Calculated properties

With PET-OMat-S (machine-learned potential), we obtain for Ti2Pd2NiCuZn2 (space group P-4m2) an atomic volume of 14.2 Å³ per atom.
With HSE, we obtain for InAl3O6 (space group C2/c) an atomic volume of 10.4 Å³ per atom.
Calculations on NaLiSr4BiAsTe2 (space group Pmmn) with r2SCAN+rVV10 yield an atomic volume of 31.7 Å³ per atom.
With r²SCAN, we obtain for Sc6Sn2SiTe3 (space group C2/m) an atomic volume of 24.9 Å³ per atom.
With GGA-PBEsol, we obtain for Ta3ZrC4 (space group P-6m2) an atomic volume of 11.3 Å³ per atom.
Calculations on SrPdSnSi2 (space group I4mm) with r²SCAN yield an atomic volume of 21.3 Å³ per atom.
Calculations on C8H12CoN2O4S (space group Pmc2_1) with r2SCAN+rVV10 yield an atomic volume of 8.8 Å³ per atom.
With r²SCAN, we obtain for B2 ScRh (space group Pm-3m) an atomic volume of 16.6 Å³ per atom. When ScRh (Pm-3m) is measured, the volume is 16.45 Å³/atom (diffraction).
With r2SCAN+U+rVV10, we obtain for Ti3GeO8 (space group C222) an atomic volume of 11.2 Å³ per atom.
Calculations on FeRuP8 (space group C2) with r²SCAN yield an atomic volume of 14.8 Å³ per atom.
Calculations on BaHfAs2O8 (space group P-3m1) with GGA-PBEsol yield an atomic volume of 16.1 Å³ per atom.
With r²SCAN, we obtain for CaMgCu4 (space group F-43m) an atomic volume of 15.5 Å³ per atom.
Calculations on Hf3Sn2S5Se5 (space group P3m1) with HSE06+D3(BJ) yield an atomic volume of 22.7 Å³ per atom.
Calculations on NbNiMo4 (space group Cmmm) with HSE yield an atomic volume of 15.1 Å³ per atom.
Calculations on calcium stannate (space group P4/mbm) with HSE yield an atomic volume of 12.6 Å³ per atom. As measured, CaSnO3 (Pm-3m) has a volume of 10.97 Å³/atom (diffraction).
With r²SCAN, we obtain for Li16Ta2ON8 (space group R-3) an atomic volume of 9.5 Å³ per atom.
Calculations on Rb3ThPu2S6 (space group C2/m) with r2SCAN+rVV10 yield an atomic volume of 28.8 Å³ per atom.
Calculations on Sn2Sb2Te5 (space group P-3m1) with rev-vdW-DF2 yield an atomic volume of 32.5 Å³ per atom.
Calculations on Ba2CaRuSe6 (space group I4/m) (+1.2% biaxial strain parallel to (001)) with r²SCAN yield an atomic volume of 28.2 Å³ per atom.
With optPBE-vdW, we obtain for In2BNP2 (space group Cm) (uniaxially strained by -0.75% along [001]) an atomic volume of 17.6 Å³ per atom.
With r²SCAN, we obtain for CuSiO (space group C2) an atomic volume of 12.8 Å³ per atom.
With r2SCAN+U, we obtain for La3Mn4AmO12 (space group Pm) an atomic volume of 12.1 Å³ per atom.
With PET-OMat-S (machine-learned potential), we obtain for MnFe2Pt2Ni5 (space group P4mm) (uniaxially strained by -1.2% along [001]) an atomic volume of 12.3 Å³ per atom.
Calculations on BaPt2Ga (space group R-3m) with r²SCAN yield an atomic volume of 23.7 Å³ per atom.
With EAM (force field), we obtain for ordered TaMo1.5W1.5 (space group Pmmn) ((2,2) superlattice) an atomic volume of 16.3 Å³ per atom.
Calculations on SrLa4Zn5 (space group P4/mmm) with r²SCAN yield an atomic volume of 27.0 Å³ per atom.
Calculations on CuNiRhS4 (space group Imma) with r²SCAN yield an atomic volume of 16.2 Å³ per atom.
Calculations on Ti2NbMo (space group F-43m) with r²SCAN yield an atomic volume of 16.9 Å³ per atom.
With r²SCAN, we obtain for chalcopyrite magnesium silicon nitride an atomic volume of 10.6 Å³ per atom.
With GGA-PBEsol, we obtain for CdGeAsSb (space group Cc) an atomic volume of 27.8 Å³ per atom.
Calculations on Cs2SnP2Se6 (space group P2_1/c) with HSEsol yield an atomic volume of 33.0 Å³ per atom. Experimentally, it has a volume of 32.97 Å³/atom (293 K, diffraction).
With r2SCAN+rVV10, we obtain for C18H13ClN2O (space group P-1) an atomic volume of 9.8 Å³ per atom.